DFT results

At the r2SCAN+D3 level, YFe3 (R-3m) shows a spin moment of Y of 0.52 μB and a spin moment of Fe of 2.67 μB. Experiment gives it an ordered moment of 1.77 μB (polycrystal, for Fe, 2 K, mean over Fe sites).